HfPt₆Zn₅ (Cmmm) was studied in r²SCAN (remark: metallic, and in good metals electrons carry most of the heat), where its B/G equals 2.68, its longitudinal sound velocity v_L equals 4.33 km s⁻¹, its transverse sound velocity equals 2.16 km s⁻¹, its Debye velocity equals 2.42 km s⁻¹, its θ_Debye equals 294 K and its glass limit of κ_lat equals 0.80 W/mK.
Within r2SCAN+rVV10 and r2SCAN, C₆H₁₀N₄O₈S₂Zn (P1̄) is found to have a Fröhlich α (electrons) of 8.88 and a mean LO phonon frequency ω_LO of 52 meV.
LaNiCuGa (R3m) (-3% uniaxial deformation along [11̄00]) was studied in rev-vdW-DF2, where its DOS near E_F (about ±0.2 eV) equals 0.734 states/eV per atom and its mean carrier speed at the Fermi energy equals 3.872 10⁵ m/s.
Within r²SCAN, the Ti₃Mo₃B₄(100) surface (Amm2) is found to have a specific surface energy of 3.50 J/m^2.
W₂MoSe₄S₂ (P3m1) was studied in r2SCAN+rVV10, where its energy spacing of the two uppermost valence bands equals 0.11 eV.
Within r²SCAN, Li11Nb12O36 (P1) is found to have a net spin moment of 0.02 μB/atom.
CaCu₅Ga₇ (Imm2) was studied in r²SCAN, where its optical absorption per unit volume of a small spherical particle in water between 400 and 700 nm equals 11 μm²/μm³ and its optical absorption per unit volume of a small spherical particle in water between 700 and 1350 nm equals 3.0 μm²/μm³.
MgTaRuIr (F-43m) was studied in PET-OMAD-S (machine-learned potential), where its polycrystalline shear modulus in the Voigt-Reuss-Hill approximation equals 112.1 GPa, its Hill Young's modulus E_H equals 287.2 GPa, its elastic stiffness coefficient c11 equals 343.2 GPa, its elastic stiffness coefficient c12 equals 156.9 GPa, its elastic stiffness coefficient c44 equals 126.8 GPa and its Poisson's ratio from the Hill-averaged bulk and shear moduli equals 0.281.
In the lab, CuInS2 (roquesite, I-42d) shows a hole mass of 1.3 m_e (Hall effect). Within r²SCAN, copper indium disulfide (R3m) is found to have a density of states effective mass for electrons of 0.11 mₑ, a conduction-band effective DOS at 300 K of 9.6e+17 cm^-3, a CB1–CB2 separation of 1.99 eV, an effective mass of holes of 0.97 mₑ, a m*_DOS,h of 3.2 mₑ and a valence band effective density of states N_v at 300 K of 1.4e+20 cm^-3.
ordered Sr₀.₅Ca₀.₅Pd (Amm2) was studied in r²SCAN, where its reflectance at a wavelength of 450 nm equals 44 %, its reflectance at a wavelength of 550 nm equals 47 %, its reflectance at a wavelength of 633 nm equals 50 % and its reflectance at a wavelength of 650 nm equals 52 %.
Within r2SCAN+U, Magnéli phase Ti₇O₁₃ is found to have a B_0 of 196 GPa.
The (0001) surface of CaIn2 (P63/mmc) (ending in In over In) was studied in r²SCAN, where its E_vac − E_F equals 3.73 eV.
Within r2SCAN+rVV10, C₁₈H₁₄Cl₂PdSe₂ (P1̄) is found to have a 3p-projected electron count per Cl site in the occupied bands of 5.6 and a centre of gravity of the occupied Cl 3p states with respect to the top of the valence band of -1.72 eV.
Measurements on CaGaGe (P63/mmc) find a volume of 22.31 Å³/atom (diffraction). CaGaGe (P6₃/mmc) was studied in SevenNet-l3i5 (machine-learned potential), where its volume equals 22.8 Å^3/atom.
LiNiAsO4 (Imma) was studied in r2SCAN+U, where its G-modulus equals 79 GPa and its Young's modulus equals 202 GPa.
Ti₃PdN (Pm3̄m) was studied in r²SCAN, where its density of states at the Fermi level equals 0.43 per eV per atom.